Formula & Symmetry & Functional & C$_P$ (r²SCAN, T = 300 K) [J/(mol K)] & experiment \\
\hline
orthorhombic Ca$_2$Pb intermetallic & #62 & r²SCAN, quasi-harmonic to first order, at constant pressure, with the electrons' part, if any & 73.8 & - \\
rhombohedral LaThP$_2$ (lanthanum thorium phosphide) & #166 & r²SCAN, quasi-harmonic to first order, at constant pressure, with the electrons' part, if any & 95.2 & - \\
orthorhombic Ca$_2$ErGa$_3$ intermetallic & #63 & r²SCAN, quasi-harmonic to first order, at constant pressure, with the electrons' part, if any & 149.4 & - \\
sapphire (Al$_2$O$_3$) & - & r²SCAN, quasi-harmonic to first order, at constant pressure, with the electrons' part, if any & 80.0 & heat capacity = 79 J/(mol K) (298.15 K, evaluated compilation) \\
CsLiCl2 & P4/nmm & r²SCAN+rVV10, quasi-harmonic to first order, at constant pressure, with the electrons' part, if any & 100.0 & - \\
hexagonal NaSnN (sodium tin nitride) & #186 & r²SCAN+rVV10, quasi-harmonic to first order, at constant pressure & 65.1 & - \\
delafossite LaCuO$_2$ & - & r²SCAN, quasi-harmonic to first order, at constant pressure & 84.4 & - \\
Al2BiTe2 & P-3m1, #164 & r²SCAN+D4, quasi-harmonic to first order, at constant pressure & 117.0 & - \\
trigonal Mg$_2$Fe(CN)$_6$ & #162 & r²SCAN, quasi-harmonic to first order, at constant pressure, with the electrons' part, if any & 253 & - \\
tetragonal AcTeBr & #129 & r²SCAN+rVV10, quasi-harmonic to first order, at constant pressure, with the electrons' part, if any & 75.0 & - \\
tetragonal NaPd$_2$In intermetallic & #139 & r²SCAN, quasi-harmonic to first order, at constant pressure, with the electrons' part, if any & 100.4 & - \\